First-principles data

Compound  Symmetry  Case  experimental value  Method  Calculated band gap Eg [eV]
Sr2AlSbO5  P2_1, #4  -  -  r²SCAN  3.57
Ba4SSe3  P4/mmm, #123  -  -  DFT-LDA  1.65
KNbO3  P4mm, #99  uniaxial [001] strain of -4.5%, laterally clamped  -  HSE  2.91
sillenite Bi12SiO20  -  structure from r2SCAN relaxation  band gap = 3.25 eV (300 K, photocurrent excitation)  HSE06 with spin-orbit coupling  3.24
AgAlS2  R-3m, #166  -  AgAlS2 (I-42d): band gap = 3.13 eV (single crystal, room-temperature gap)  HSE  2.65
B1 NaBr  -  -  optical gap = 6.7 eV (lowest absorption peak)  SOGGA  4.08
Sn5S2SeTe2  R-3m, #166  -  -  rSCAN  0.00
AgInSn  Cm, #8  -  -  r²SCAN  0.00
AmSe2I2  P-1, #2  -  -  HSE  0.49
TiCuAl6  P4/mmm, #123  -  -  HSE  0.00
LuMoO4  P2/c, #13  -  -  r²SCAN0  2.73
Ba2Y2O5  Pbam  -  -  HSE  4.32
CrB-type ScSi  Cmcm  -  band gap = 0 eV (metallic, no gap)  WC  0.00
Ga6PAs5  C222, #21  -  -  GGA-PBEsol  0.63
Rb2Te2Se3  C2/m, #12  -  -  r²SCAN+rVV10  0.00
Ti3PS3  I4_132, #214  -  -  r²SCAN  0.00
Cs2CuIrI6  Fm-3m  -  -  HSE  0.75
Pt4CuAu  P4/mmm, #123  -  -  HSE  0.00
Ru6Al5As  Immm, #71  -  -  HSE  0.00
RbCuO2  Cmcm, #63  -  -  HSE  3.05
LiGeSbTe3  P3m1, #156  -  -  HSE  1.11
FeCo4In5  P4/mmm, #123  under uniaxial strain of +0.8% in the [110] direction  -  GGA-PBEsol  0.00
TaPd2Cu(100) slab  I4/mmm, #139  t_film = 5.8 Å  -  HSE  0.00
BaSnSe2F  P4/nmm, #129  -  -  HSE  0.00